First-principles data

Task: estimate the r²SCAN+rVV10 result for AgSb₂ (P2₁/c, #14).
Answer: EFG Vzz (Ag) -5.99 ×10²¹ V/m² and Ag-site field-gradient asymmetry parameter 0.87

Task: estimate the r²SCAN result for the (103) surface of Ta3Mo (Immm).
Answer: surface energy γ 3.04 J m⁻²

Task: estimate the r²SCAN+rVV10 result for GaCrSe₃ (Cmc2₁, #36) (T = 300 K).
Answer: intragranular κ_lat along the a axis (grain size 100 nm) 10 W m⁻¹ K⁻¹, lattice thermal conductivity along the b axis within a single 100 nm grain 0.49 W m⁻¹ K⁻¹ and κL along c in a single 100 nm grain 6.1 W m⁻¹ K⁻¹

Q: What does r²SCAN give for CaMg2Zn9 (R-3m)?
A: The absolute value of eQV_zz/h at the magnesium nucleus is 0.492 MHz and the highest nuclear quadrupole resonance frequency of magnesium is 0.148 MHz.

Q: What does a dielectric-dependent hybrid + spin-orbit coupling give for La0.5Y0.5ScO3/CaHfO3 on La0.5Y0.5ScO3(001) (remark: this method failed a lab check: barrier for electrons)?
A: The conduction band offset Ec(CaHfO₃) − Ec(La₀.₅Y₀.₅ScO₃) is -0.028 eV.

Q: What does r²SCAN+rVV10 give for C₈H₁₀Br₂MnN₄O₂ (C2/c, #15)?
A: The 11 component of the elastic stiffness tensor in Voigt notation is 33.3 GPa, the 12 component of the elastic stiffness tensor in Voigt notation is 9.5 GPa, the 13 component of the elastic stiffness tensor in Voigt notation is 11.3 GPa, the 22 component of the elastic stiffness tensor in Voigt notation is 25.5 GPa, the 23 component of the elastic stiffness tensor in Voigt notation is 15.9 GPa and the 33 component of the elastic stiffness tensor in Voigt notation is 25.3 GPa.

Q: What does HSE give for GaSiO₃ (P-31m, #162)?
A: The minimum vertical separation between the two lowest conduction bands near the CBM (HSE06, up to 5 eV) is 1.92 eV.

Task: estimate the r²SCAN result for LaIrZn11 (C2/m).
Answer: 11 component of the elastic stiffness tensor in Voigt notation 166 GPa, 12 component of the elastic stiffness tensor in Voigt notation 62.7 GPa, 13 component of the elastic stiffness tensor in Voigt notation 65.9 GPa, 22 component of the elastic stiffness tensor in Voigt notation 171 GPa, 23 component of the elastic stiffness tensor in Voigt notation 75.5 GPa and 33 component of the elastic stiffness tensor in Voigt notation 151 GPa

Task: estimate the LDA result for Sb (antimony) (P6₃/mmc, #194).
Answer: electronic DOS in a window of about ±0.2 eV centered on the Fermi energy 0.658 states/eV per atom and average Fermi velocity 11.30 10⁵ m/s

Q: What does MS2 give for MoGe (Pm-3m) (on the lattice of MoSi)?
A: The calculated Eg is 0.00 eV.

Task: estimate the HSE06 + spin-orbit coupling result for mobile holes (h⁺) in Cu₂InAlSeS₃ (P1, #1).
Answer: peak τ-scaled power factor σS²/τ at 300 K 18 ×10¹⁰ W/(m K² s), peak τ-scaled power factor σS²/τ at 600 K 48 ×10¹⁰ W/(m K² s) and peak τ-scaled power factor σS²/τ at 900 K 68 ×10¹⁰ W/(m K² s)

Task: estimate the r²SCAN+U result for Ba₃Mo₂O₇ (I4/mmm, #139) (remark: the magnetic order is undecided).
Answer: largest atom-resolved magnetic moment 1.06 μ_B and saturation magnetic polarisation Js 0.00 T

Task: estimate the r²SCAN result for a neutral Ca vacancy in CaZnSi3O8 (P-1) (Ca-rich).
Answer: formation energy before geometry optimization 12.07 eV and net moment change 2 μ_B

Q: What does r²SCAN give for CoIr₂Al₄ (R-3m, #166)?
A: The fractional change in magnetic moment per fractional change in volume is 2.90 and the bulk modulus (K) is 173 GPa.

Q: What does r²SCAN give for Cs₂CaF₄ (I4/mmm, #139)?
A: The volume per atom is 21.4 Å^3/atom.

Task: estimate the r²SCAN+rVV10 result for melt-quenched amorphous 64HfO₂·36ZrO₂ (remark: a learned potential made the glass).
Answer: density (d) 8.020 g/cm3, Young's modulus of elasticity 147.718 GPa, average cation coordination 6.395, mean bond length ⟨d⟩ 2.114 angstrom and ΔEf -3.696 eV per atom

Q: What does r²SCAN give for TaMoN (P4/nmm, #129)?
A: The volume per atom is 12.4 Å^3/atom.
As measured, it has a volume of 12.34 Å³/atom (diffraction).

Task: estimate the GGA-PBEsol result for Cd₆S₅Se (P31m, #157) (remark: doubtful).
Answer: ε(0) 9.9

Task: estimate the HSE result for Sb₂Te₂S (R-3m, #166).
Answer: calculated Eg^dir 0.30 eV and calculated fundamental gap including spin–orbit effects 0.06 eV

Task: estimate the rVV10 result for a two-dimensional crystal of SbSeO (C2, #5) (layer number N = 1).
Answer: formation enthalpy -0.63 eV per atom

Task: estimate the r²SCAN+rVV10 result for InSb2Se (R3m).
Answer: imaginary part of the interband dielectric function at 0.5 eV 0.55, imaginary part of the interband dielectric function at 0.75 eV 1.5, imaginary part of the interband dielectric function at 1 eV 12, imaginary part of the interband dielectric function at 1.25 eV 19, imaginary part of the interband dielectric function at 1.5 eV 14 and imaginary part of the interband dielectric function at 2 eV 23

Q: What does r²SCAN give for Y₂InGaN₄ (Amm2, #38)?
A: The ε(0) is 12.9.

Q: What does r²SCAN+rVV10 give for Fr₂SnCl₆ (Fm-3m, #225)?
A: The formation energy relative to the convex hull is 0.0 meV atom⁻¹, the theoretical density is 4.54 g/cm3 and the SOC-corrected formation energy is -1.848 eV per atom.

Task: estimate the r²SCAN result for Ra₃In₂UO₉ (P-3m1, #164).
Answer: mh* (ab plane) 1.8 m_e and mh* (∥ c) 47 m_e